Task: estimate the HSE06 hybrid DFT result for the (001) surface of BiInO3 in Pnma (ending in 2 O over O, from the bulk band edges).
Answer: surface electron affinity (EA) 2.51 eV

Q: What does r2SCAN meta-GGA give for a (01-12)-oriented Ba3CaNb2O9 surface in No. 164 (outermost layer half a layer of O, subsurface BaNb, from the bulk band edges)?
A: The surface electron affinity (EA) is 2.23 eV.

Q: What does r2SCAN meta-GGA give for a (01-11)-oriented Mg3Ta6O11 surface in No. 164 (outermost layer Ta4O5, subsurface Mg, from the bulk band edges)?
A: The surface electron affinity (EA) is 2.77 eV.

Task: estimate the HSE06 hybrid DFT result for the (112) surface of CuAu-ordered InGaP2 in P-4m2 (ending in P over InGa, from the bulk band edges).
Answer: surface electron affinity (EA) 3.81 eV

Task: estimate the optB88-vdW result for a (110)-oriented CaSn2S3 surface in No. 139 (11.4 Å thick).
Answer: surface electron affinity (EA) 2.99 eV

Task: estimate the r²SCAN+rVV10 result for the (001) surface of C22H18CuN10O14S4 in P-1 (ending in O (out of OH) over H, N, O (out of ON), O, half a plane of C, C, N (out of NH), half a plane of C, O, CO, ONH, CO (out of COH) and C, from the bulk band edges).
Answer: surface electron affinity (EA) 5.41 eV

Q: What does HSE06 hybrid DFT give for the (010) surface of Ag2GeO3 in P212121 (ending in Ag over O and AgGe, from the bulk band edges)?
A: The surface electron affinity (EA) is 5.49 eV.

Task: estimate the r2SCAN meta-GGA result for a (110)-oriented YVO2(SeO3)2 surface in No. 39 (outermost layer O, subsurface O and O, from the bulk band edges).
Answer: surface electron affinity (EA) 5.57 eV

Q: What does r²SCAN+rVV10 give for a (130)-oriented Ba3Sb4 surface in No. 43 (outermost layer 0.5 Ba (out of 3 Ba), subsurface half a layer of Sb, half a layer of Sb and Sb, from the bulk band edges)?
A: The surface electron affinity (EA) is 3.20 eV.

Q: What does HSE06 hybrid DFT give for a (001)-oriented Pb3SI3Br surface in No. 11 (outermost layer I, subsurface Pb, from the bulk band edges)?
A: The surface electron affinity (EA) is 3.41 eV.

Q: What does r2SCAN meta-GGA give for a (110)-oriented ZnSe surface (outermost layer ZnSe, subsurface ZnSe, from the bulk band edges)?
A: The surface electron affinity (EA) is 4.06 eV.
In experiments on it, the surface electron affinity is 4.12 eV ((110) face, photoemission ionisation energy minus band gap).

Q: What does r2SCAN meta-GGA give for a (01-12)-oriented PdHfF6 surface in No. 148 (outermost layer F, subsurface 2 F, from the bulk band edges)?
A: The surface electron affinity (EA) is 5.90 eV.

Task: estimate the MS-PBEl result for a (110)-oriented GaTaO4 surface in No. 12 (3.6 Å thick).
Answer: surface electron affinity (EA) 3.22 eV

Task: estimate the r2SCAN meta-GGA result for a (101)-oriented SrMgSi surface in No. 62 (outermost layer SrSi, subsurface Sr, from the bulk band edges).
Answer: surface electron affinity (EA) 2.22 eV

Task: estimate the r2SCAN meta-GGA result for a (001)-oriented NaO4I surface in No. 15 (8.8 Å thick).
Answer: surface electron affinity (EA) 5.77 eV

Task: estimate the r2SCAN meta-GGA result for a (01-12)-oriented Sr4PtO6 surface in No. 167 (outermost layer half a layer of Sr, subsurface O, from the bulk band edges).
Answer: surface electron affinity (EA) -0.84 eV

Q: What does HSE06 hybrid DFT give for a (110)-oriented Cs2S surface in No. 62 (13.5 Å thick)?
A: The surface electron affinity (EA) is 0.79 eV.

Q: What does HSE06 hybrid DFT give for a (01-18)-oriented ordered Mg0.5Hg0.5S surface in No. 160 (outermost layer MgHgS2, subsurface MgHgS2, from the bulk band edges)?
A: The surface electron affinity (EA) is 4.72 eV.

Task: estimate the HSE06 hybrid DFT result for a (001)-oriented Y2Zr8O19 surface in No. 115 (outermost layer O, subsurface Y, from the bulk band edges).
Answer: surface electron affinity (EA) 4.89 eV

Q: What does r²SCAN+rVV10 give for the (0001) surface of 3R-WSe2 in R3m (ending in Se over W, from the bulk band edges)?
A: The surface electron affinity (EA) is 3.81 eV.
As measured, WSe2 (P63/mmc) has a surface electron affinity of 4 eV (n-type).

Task: estimate the HSE06 hybrid DFT result for a (001)-oriented double perovskite Sr2CaWO6 surface in No. 14 (outermost layer O, subsurface 2 Sr, from the bulk band edges).
Answer: surface electron affinity (EA) 0.90 eV

Task: estimate the HSE06 hybrid DFT result for a (010)-oriented MgS2O7 surface in No. 2 (outermost layer half a layer of Mg, subsurface O, from the bulk band edges).
Answer: surface electron affinity (EA) 2.15 eV

Task: estimate the r2SCAN meta-GGA result for a (10-12)-oriented Al5C3N surface in No. 194 (outermost layer half a layer of Al, subsurface Al, half a layer of N, C, half a layer of Al and Al, from the bulk band edges).
Answer: surface electron affinity (EA) 2.17 eV

Task: estimate the r²SCAN+rVV10 result for a (10-1)-oriented PSe surface in No. 14 (outermost layer Se, subsurface P, from the bulk band edges).
Answer: surface electron affinity (EA) 3.48 eV